Simulation summary

formula & space group & case & method & remark & result & lab value \\
\hline
AuIn2 & Fm-3m & - & DFT-PBEsol & - & room-temperature resistivity 7.6 μΩ-cm & resistivity = 8 μΩ cm (295 K, quoted from Jan et al.) \\
GeTeO4 & Cmmm & - & DFT-PBEsol & - & theoretical min. direct gap 1.619 eV & - \\
La2O2Te & I4/mmm & +1.5% isotropic strain within the (001) plane & DFT-PBEsol & doubtful & hole effective mass (harmonic mean over directions) 0.504 mₑ & - \\
Sr2PCl & I41/amd & - & r2SCAN+rVV10 & - & magnetic moment per atom 0.00 μ_B/atom & - \\
KNi(SeH)Se & P21/m & - & DFT (r2SCAN) & - & magnetic moment per atom 0.00 μ_B/atom & - \\
MgSiS3 & R-3 & - & PET-OMAD-S (machine-learned potential) & - & compression modulus 85 GPa & - \\
Ti3HfCN3 & R3m & - & DFT-PBE & - & heat of formation -1.52 eV per atom & - \\
KBiO2 & C2/c & - & hybrid DFT (HSE06) & - & theoretical bandgap 2.62 eV & - \\
L10 NiZn (110) surface & P4/mmm & 5.8 Å slab & DFT-PBE & - & E_surf 1.55 J/m² & - \\
BeZnS2 & P3m1 & uniaxially strained by +1% along [0001] & DFT (r2SCAN) & - & CBM effective mass 0.48 mₑ & - \\
BaCa2Zr2O7 & Cmc21 & - & DFT (r2SCAN) & - & magnetic moment per atom 0.00 μ_B/atom & - \\
KFeO2 & I-42d & - & hybrid DFT (HSE06) & - & V/N 15.9 Å³/atom & KFeO2 (Pbca): volume = 15.55 Å³/atom (diffraction) \\